Computed values

At the PET-OMat-S (machine-learned potential) level, MgCu2SiSe4 in I-42m shows a formation energy of -0.53 eV per atom. At the r2SCAN meta-GGA level, SrMg9Al3 in C2/m shows a formation energy of -0.07 eV per atom. According to HSE06 hybrid DFT, TaVIr₁₀ in C2/m has a formation energy of -0.45 eV per atom. At the DFT (PBEsol) level, Hg₂Zn₃S₂Te₃ in R3m shows a formation energy of -0.33 eV per atom. At the r2SCAN meta-GGA level, Ir₃Ga₄ in R3̄m shows a formation energy of -0.44 eV per atom. At the SevenNet-l3i5 (machine-learned potential) level, GaAl₄N₅ in I4̄ shows a formation energy of -1.25 eV per atom. At the PET-OMat-S (machine-learned potential) level, Sc₃RhCo₂ in I4/mmm (I4/mmm order with 67% unlike pairs) shows a formation energy of -0.56 eV per atom. At the DFT-LDA level, NaAgSe in P6₃/mmc (remark: doubtful: it includes the strain energy of another functional's geometry) shows a formation energy of -0.53 eV per atom. According to DFT (PBEsol), Sn₅GeSi₄ in Imm2 has a formation energy of 0.11 eV per atom. According to r2SCAN+SOC, Hf₂TaSn in Cmcm has a formation energy of -0.22 eV per atom. According to PET-OMat-S (machine-learned potential), Zr₃RuZn₂ in P4/mmm has a formation energy of -0.39 eV per atom. According to HSEsol, GdPt in Pnma has a formation energy of -1.27 eV per atom. Experimentally, it has a formation enthalpy of -218.6 kJ/mol (powder, direct synthesis calorimetry). At the vdW-DF level, Ba₂HfZrSi₂O₁₀ in P1̄ shows a formation energy of -3.33 eV per atom. According to r2SCAN+rVV10, CsSmSnS₃ in P2₁/m has a formation energy of -1.59 eV per atom. According to DFT-LDA, Ti₂NiAg in Fm3̄m has a formation energy of -0.03 eV per atom. According to r2SCAN meta-GGA, HfNb2Au in P4mm has a formation energy of -0.20 eV per atom. At the HSE06 hybrid DFT level, Si2As2O in Cmc21 shows a formation energy of -0.75 eV per atom. At the r2SCAN meta-GGA level, Fe2PdSn in I4/mmm shows a formation energy of -0.05 eV per atom. At the HSE06 hybrid DFT level, Zn(N3)2 in C2 shows a formation energy of 0.47 eV per atom. In the lab, Zn(N3)2 (phase not stated) shows a formation enthalpy of 52 kcal/mol (298.15 K). At the HSE06 hybrid DFT level, Y₃ZnAl₂ in P4/mmm shows a formation energy of -0.48 eV per atom. At the HSE06 hybrid DFT level, Mg₂AuCu in P4/mmm (remark: doubtful: it includes the strain energy of another functional's geometry) shows a formation energy of -0.35 eV per atom. At the r2SCAN meta-GGA level, HfZrTiNi₂Pd₂As₄ in Pm shows a formation energy of -0.83 eV per atom. At the PET-OMat (a learned potential that was trained on PBE), at its own relaxed structure and not DFT's level, cubic BaTiO3 in Pm-3m shows a formation energy of -3.06 eV per atom. Experiment gives BaTiO3 (P4mm) a formation enthalpy of -1660 kJ/mol (298 K, Barin's thermochemical tables). At the rev-vdW-DF2 level, (P₂Cl₂)(AsCl₃)₄ in P1̄ shows a formation energy of -0.71 eV per atom. At the r2SCAN+U+rVV10 level, Li₂MnI₅ in Cm shows a formation energy of -0.90 eV per atom. According to r2SCAN meta-GGA, Be₂GeS₄ in Pmn2₁ has a formation energy of -0.82 eV per atom. At the MS2 level, L12 PdCu₃ shows a formation energy of -0.09 eV per atom. According to r2SCAN meta-GGA, La₄RuGaTe₂ in R3̄m has a formation energy of -1.05 eV per atom. At the r2SCAN meta-GGA level, Li3LuI6 in C2 shows a formation energy of -1.44 eV per atom. At the r2SCAN+rVV10 level, CsNaNbBr₆ in P3̄1c shows a formation energy of -1.40 eV per atom. According to r2SCAN meta-GGA, AcScZn₂Al₂ in P3̄m1 has a formation energy of -0.47 eV per atom. At the r2SCAN meta-GGA level, AgPbScF₆ in P3̄1c shows a formation energy of -2.97 eV per atom.